compound  symmetry  case  theory  electronic heat capacity coefficient γ [mJ/(mol K²)]  measured
Hf2CrB6  P6/mmm  (10-10) surface, 9.2 Å film  PBEsol+DMFT  30.843  -
GdNiO2  P4/mmm  at 12 GPa  PBEsol+DMFT  18.152  -
CuGa₂S₄  I4̄, #82  -  PBEsol+DMFT  11.529  -
Ru₃Si  P4/mmm, #123  -  PBEsol+DMFT  7.624  -
AlFe₂Ga  I4/mmm, #139  -  PBEsol+DMFT  25.132  -
Al₃TiZr₄  Fmmm, #69  -  PBEsol+DMFT  28.296  -
BiNiPd₆  P4/mmm, #123  +2% uniaxial strain along [001], other dimensions held  PBEsol+DMFT  28.064  -
Ni₇Si  Fm3̄m, #225  +2.4% uniaxial strain along [111], other dimensions held  PBEsol+DMFT  70.808  -
AlTaTiW  P4mm, #99  -  PBEsol+DMFT  6.276  -
AgNi₂S₄V  P4̄2m, #111  -1.2% uniaxial strain along [110]  PBEsol+DMFT  66.280  -
Mo₂PtSe₈V  P2/m, #10  -  PBEsol+DMFT  42.76  -
AlCuNiPt  Pmmm, #47  -  PBEsol+DMFT  2.872  -
GaHf₄Mn  P4/mcc, #124  -  PBEsol+DMFT  22.764  -
Al₂AuNb  P4/mmm, #123  +2% biaxial strain in the (100) plane, other dimensions held  PBEsol+DMFT  3.728  -
Se₆Ti₂V  C2/m, #12  two-dimensional (2D) nanosheet, 1 layer  PBEsol+DMFT  29.124  -
Ir2CoAl  P3m1  (11-20) surface, 4.1 Å film  PBEsol+DMFT  18.424  -
Co₆NiPd  Pm, #6  Pm order with 67% unlike pairs  PBEsol+DMFT  142.16  -
CNVZr  P4/nmm, #129  -  PBEsol+DMFT  5.336  -
CuGa₃In₂O₆  C2/m, #12  -  PBEsol+DMFT  9.13  -
Bi₂Pd (110) surface  Fm3̄m, #225  7.2 Å film  PBEsol+DMFT  3.783  -
Fe₂Ge₂Y  I4/mmm, #139  +2.25% biaxial strain in the (001) plane, other dimensions held  PBEsol+DMFT  19.770  unstrained Fe2Ge2Y (I4/mmm): Sommerfeld coefficient = 100 mJ/(mol K²) (roughly)
VTe2  P-6m2  on the lattice of MoTe2  PBEsol+DMFT  21.210  -
CaMo2O5  Pmmn  -  PBEsol+DMFT  10.832  -
CsCl-type cobalt monosilicide (CoSi)  -  -  PBEsol+DMFT  6.630  CoSi (P213): Sommerfeld coefficient = 1.3 mJ/(mol K²)
Cu₄Ti₃  I4/mmm, #139  -2.4% uniaxial strain along [001]  PBEsol+DMFT  14.994  -
Cu₂Nb  P6/mmm, #191  -  PBEsol+DMFT  2.169  -
Cr₂MoN₄V (112̄0) surface  P6̄m2, #187  5.5 Å film  PBEsol+DMFT  17.320  -
Co₇Rh  Imm2, #44  -  PBEsol+DMFT  104.40  -
Y2Ni3InGe4  P-4m2  -  PBEsol+DMFT  10.04  -
diiron trisulfide (Fe2S3)  R3̄, #148  -  PBEsol+DMFT  25.960  -
NiReSn  F4̄3m, #216  -  PBEsol+DMFT  18.132  -
Ni₂Si₂Zr  I4/mmm, #139  -  PBEsol+DMFT  6.360  -